With r²SCAN+rVV10, we obtain for the (110) facet of Ba$_{2}$As (barium arsenide) in I4/mmm a surface energy of 0.36 J/m2.
Calculations on FeAs$_{2}$ (iron arsenide) in Pnnm ([100] axis strained uniaxially by -3%) with GGA-PBEsol yield a lowest optical phonon at the zone centre (negative if imaginary) of 134.5 cm⁻¹, a mean lattice thermal conductivity at 300 K of 40.92 W/(m K) and a mean lattice thermal conductivity at 300 K with a single isotope of each element of 41.13 W/(m K).
Calculations on Li$_{2}$PtSb (lithium platinum antimonide) in F$\bar{4}$3m with GGA-PBEsol yield an elastic constant C44 of 62.88 GPa and a Poisson's ratio (Hill average) of 0.336.
Calculations on Ba7CaYFe in P-3m1 with r2SCAN meta-GGA yield an energy of formation of 0.03 eV/atom.
With r2SCAN meta-GGA, we obtain for Tl-1212 Cu$_{2}$YBa$_{2}$TlO$_{7}$ a computed least direct gap of 0.89 eV.
Calculations on Cu$_{2}$CsIBr$_{2}$ in P2$_{1}$/m with HSE06 hybrid DFT yield a computed least direct gap of 3.30 eV.
Calculations on ZrRhSi in P-62m with r2SCAN meta-GGA yield a volume of 15.9 Å³/atom.
With GGA-PBE, we obtain for zinc-blende AlAs in F$\bar{4}$3m ((110) biaxial strain, ε = -0.75%) a lowest optical phonon at the zone centre (negative if imaginary) of 348.8 cm⁻¹.
With GGA-PBEsol, we obtain for SrNiSi$_{3}$ (strontium nickel silicide) in I4mm a resistivity at 300 K of a square wire 8 nm wide of 26.9 μΩ cm.
With GGA-PBE, we obtain for rock-salt TiC in Fm-3m a density of states within about 0.2 eV of the Fermi level of 0.150 states/eV per atom, a mean Fermi velocity of 5.708 10⁵ m/s, a shear modulus (Hill average) of 180.9 GPa, a Young's modulus (Hill average) of 438.6 GPa, an elastic constant C11 of 519.9 GPa and an elastic constant C12 of 121.2 GPa. In the lab, TiC (Fm-3m) shows a shear modulus of 187 GPa (single-crystal shear modulus on the glide plane), a Young's modulus of 460 GPa (sound velocity), a C11 of 500 GPa (cubic, single crystal, 298 K) and a C12 of 113 GPa (cubic, single crystal, 298 K).
Calculations on B1 CdS with r2SCAN meta-GGA yield a volume of 20.4 Å³/atom. As measured, CdS (F-43m) has a volume of 24.81 Å³/atom (diffraction).
Calculations on BaHF in P4/nmm with r²SCAN+rVV10 yield a density of 5.07 g/cm³, an energy above competing phases of 50 meV/atom and a cohesive energy of 4.21 eV/atom.
With HSE06@PBE, we obtain for SrHgO$_{2}$ (strontium mercury oxide) in R$\bar{3}$m a computed band gap of 3.89 eV.
Calculations on intermetallic Pt$_{2}$Al$_{3}$ in P$\bar{3}$m1 (external pressure of 5 GPa) with GGA-PBEsol yield a resistivity times mean free path, ρλ (along c) of 27.17 10⁻¹⁶ Ω m².
Calculations on a sheet of HfZrSe2Te2 in P2/m (1 layer) with PBE+D3(BJ) yield a cleavage energy of 0.48 J/m2.
With GGA-PBE, we obtain for Sr$_{7}$Cu$_{4}$S$_{4}$ (strontium copper sulfide) in P$\bar{3}$m1 a volume of 27.7 Å³/atom.
Calculations on CsOH·2H2O in P4mm (compare: structure) with PBEsol against the same structure yield an energy in PBEsol above the lower structure in its try's report of 14 meV per atom.
Calculations on MgLiPO$_{4}$ in Pna2$_{1}$ with r²SCAN+rVV10 yield an energy of formation of -2.75 eV/atom.
Calculations on Cs3Au3Sb2 in Cmme with r2SCAN meta-GGA yield a density of 6.35 g/cm³, an energy above competing phases of 28 meV/atom and a cohesive energy of 2.73 eV/atom.
Calculations on PbFCl-type CaBrF with r²SCAN+rVV10 yield a density of 3.89 g/cm³, an energy above competing phases of -41 meV/atom and a cohesive energy of 4.85 eV/atom.
Calculations on a sheet of MoSeTe in P3m1 (4 layers) with PBE+D3(BJ) yield a cleavage energy of 0.67 J/m2.
With r2SCAN meta-GGA, we obtain for intermetallic K$_{3}$Sc$_{2}$Bi$_{3}$ in Pmmn a net moment of 0.00 μB/atom.
With DFT-LDA, we obtain for ScY$_{2}$GaN$_{4}$ (scandium yttrium gallium nitride) in R$\bar{3}$m a volume of 12.0 Å³/atom.
With r²SCAN+rVV10, we obtain for rhombohedral LaAlO3 in R-3c a volume of 10.8 Å³/atom. In the lab, it shows a volume of 10.85 Å³/atom (diffraction).